Calculated properties

With r2SCAN meta-GGA, we obtain for cubic Ni₂TiMg₃ (space group Fd3̄m, No. 227) a plasma frequency ωp of 2.7 eV, a Fermi-surface rms of the electron group velocity of 0.32 ×10⁶ m/s, a spin-summed Fermi-level DOS of 0.44 per eV per atom, a total e–ph coupling constant of 0.19, a transport EPC parameter of 0.19 and an energy below which phonons contribute 50% of the transport coupling constant λtr of 24 meV.
With HSE06 hybrid DFT, we obtain for the (100) surface of Fe4Pt4Ni (space group I4/mmm) (8.1 Å film) an electron work function of 4.48 eV.
With r2SCAN meta-GGA, we obtain for tetragonal Al₄SrSb₂O₁₂ (space group I4/m, No. 87) an energy above the convex hull of 1 meV per atom, a cohesion energy of 5.64 eV per atom, a crystallographic density Dx of 4.98 g/cm³ and a DFT+SOC formation energy of -2.722 eV per atom.
With HISS, we obtain for orthorhombic HfSc₂O (space group Cmmm, No. 65) a DOS near EF (about ±0.2 eV) of 0.455 states/eV per atom and an average Fermi velocity of 5.100 10⁵ m/s.
With r2SCAN meta-GGA, we obtain for tetragonal Co₂CrMo (space group P4/mmm, No. 123) a maximum ρλ over the transport axes of 11.6 ×10⁻¹⁶ Ω m² and a spin polarisation of the current of -9 %.
Calculations on cubic NpMnF₆ (space group Fm3̄m, No. 225) with r²SCAN+U yield a shortest Mn–F bond length of 2.10 Å and a shortest Np–F bond length of 2.18 Å.
With r²SCAN+rVV10 with HSE06 band edges, we obtain for a Mg-for-Cu substitution (Mg(Cu)) in tetragonal ZnCuAgSiTe₄ (space group I4̄, No. 82) (remark: further charges may be stable) a trap level Et − Ev (1+/0) of 0.97 eV and a trap depth Ec − Et (1+/0) of 0.01 eV.
With r2SCAN meta-GGA, we obtain for monoclinic Ta₂SrS₅O (space group Cm, No. 8) (-1% uniaxial strain along [001]) a maximum distance from S to its first-shell neighbors of 2.508 Å and an average lateral strain of 0.242 %.
With r²SCAN+rVV10 with HSE06 band edges, we obtain for BaAgSb (0001) (P6₃/mmc) covered by cadmium diarsenide (100) (I4₁22) a ΔEv (CdAs₂ relative to BaAgSb) of -1.20 eV and a ΔEc (CdAs₂ relative to BaAgSb) of -0.647 eV.
Calculations on SrAu3Be (space group P4/nmm) with r2SCAN meta-GGA yield a reflectance at 450 nm of 60 %, a reflectance at 550 nm of 64 %, a reflectance at 633 nm of 64 % and a reflectance at 650 nm of 65 %.
Calculations on monoclinic Pt₂BaSi₂ (space group C2/c, No. 15) with r2SCAN meta-GGA yield a Vzz(Ba) of -2.95 ×10²¹ V/m², a (Vxx − Vyy)/Vzz at the Ba site of 0.38, a modulus of the barium nuclear quadrupole coupling e²Qq/h of 16.8 MHz, a Ba NQR frequency ν_NQR (highest line) of 8.61 MHz, a Vzz(Si) of -3.66 ×10²¹ V/m² and a (Vxx − Vyy)/Vzz at the Si site of 0.72.
With r2SCAN meta-GGA, we obtain for tetragonal VMgGe (space group P4/nmm, No. 129) an avg. Bader vol. (Mg) of 6.4 Å³, an avg. Bader vol. (V) of 13.4 Å³ and an avg. Bader vol. (Ge) of 31.2 Å³.
With MS2, we obtain for monoclinic InTlCs₂I₄ (space group P2/m, No. 10) a theoretical Eg (direct) of 2.925 eV.
With r2SCAN meta-GGA, we obtain for monoclinic Ga₄Ag₄Mg₃ (space group C2/m, No. 12) (remark: metallic, and in good metals electrons carry most of the heat) a ratio of bulk to shear moduli (K/G) of 2.94, a longitudinal sound velocity vL of 4.04 km/s, a vt of 1.95 km/s, an average speed of sound of 2.20 km/s, a Debye temperature θD of 251 K and a glass limit of κ_lat of 0.65 W/(m·K).
Calculations on rhombohedral GaZn₆ (space group R3̄, No. 148) with r2SCAN meta-GGA yield a volume of 15.8 A^3/atom.
With r2SCAN meta-GGA, we obtain for hexagonal NiZr₂P₂ (space group P6₃/mmc, No. 194) a zirconium phonon band centre of 164 cm-1, a nickel phonon band centre of 217 cm-1 and a phosphorus phonon band centre of 334 cm-1.
Calculations on rhombohedral MgCa₂Te₃ (space group R3̄m, No. 166) with G0W0 with spin-orbit coupling yield a theoretical Eg of 2.63 eV.
Calculations on BaCoRuP2 (space group I-4m2) with r2SCAN meta-GGA yield a L* value of 70, a CIELAB a* (+ red, − green) of 0.00, a color parameter b* of 5 and a chroma C* of 5.
With r2SCAN meta-GGA, we obtain for tetragonal Au₂RhZr (space group P4/nmm, No. 129) a shortest Zr–Rh bond length of 2.73 Å, a shortest Rh–Au bond length of 2.83 Å and a distance between nearest gold atoms of 2.93 Å.
Calculations on Hf2CoAs (space group P21/m) with r2SCAN meta-GGA yield a maximum ρλ over the transport axes of 30.2 ×10⁻¹⁶ Ω m².
With r2SCAN meta-GGA, we obtain for orthorhombic AgCu₃ (space group Cmmm, No. 65) a plasma energy of 8.56 eV, an rms electron group velocity at EF of 11.4 ×10⁵ m/s, a product of resistivity and mean free path of 7.85 ×10⁻¹⁶ Ω m², a smallest intraband plasma frequency of 8.41 eV, a maximum plasma frequency of 8.71 eV and a best-axis ρλ of 7.65 ×10⁻¹⁶ Ω m².
Calculations on triclinic KSbO₅H₄ (space group P1̄, No. 2) with r2SCAN meta-GGA yield a shortest O–H bond length of 0.97 Å, a shortest Sb–O bond length of 1.97 Å and a shortest K–O bond length of 2.88 Å.
With RPA+ on r²SCAN's orbitals, we obtain for N migration by the interstitial mechanism in GaP (zinc-blende, charge -1) an E_mig for diffusion in three dimensions of 1.95 eV.
With DFT (PBEsol), we obtain for a neutral vacant Sr site (Va(Sr)) in tetragonal InMg₂SrGe (space group I4mm, No. 107) (25-atom cell, from the pure elements) a formation energy of 2.81 eV.
Calculations on Ca3Au4Zn4 (space group Immm) with r2SCAN meta-GGA yield a L* value of 89, a CIELAB a* (+ red, − green) of -2, a color parameter b* of 10 and a chroma C* of 10.
With r²SCAN+rVV10, we obtain for monoclinic GaY₆Te₅ (space group C2/m, No. 12) a reflectance at 450 nm of 24 %, a reflectance at 550 nm of 31 %, a reflectance at 633 nm of 30 % and a reflectance at 650 nm of 30 %.
Calculations on Si(CN2)2 (space group Pn-3m) with r2SCAN meta-GGA yield an electron effective mass m* of 1.50 m_0.
With r²SCAN shifted to the HSE06 gap, we obtain for monoclinic GaHg₂NaF₈ (space group P2/m, No. 10) a refractive index at 589 nm at 36° to the c axis of 1.56, a n(589 nm) at 35° from the a axis of 1.57 and a b-axis refractive index at 589 nm of 1.60.
With r2SCAN meta-GGA, we obtain for tetragonal Au₄Pd₄Ti (space group I4/mmm, No. 139) an electronic DOS at the Fermi energy of 0.26 per eV per atom.
With r²SCAN+U, we obtain for monoclinic ZnCuBi₂Ba₂F₁₄ (space group C2/c, No. 15) a net spin moment of 0.05 μB/atom.
Calculations on TbNi3Ga2 (space group P6/mmm) with r2SCAN meta-GGA yield an elastic constant C11 of 216 GPa, an elastic constant C12 of 88.9 GPa, an elastic constant C13 of 98.7 GPa, an elastic constant C33 of 260 GPa and an elastic constant C44 of 63.1 GPa.
Calculations on L12 Co₃Ta with r2SCAN meta-GGA yield a volume of 11.8 A^3/atom. Experiment gives it a volume of 12.36 Å³/atom (diffraction).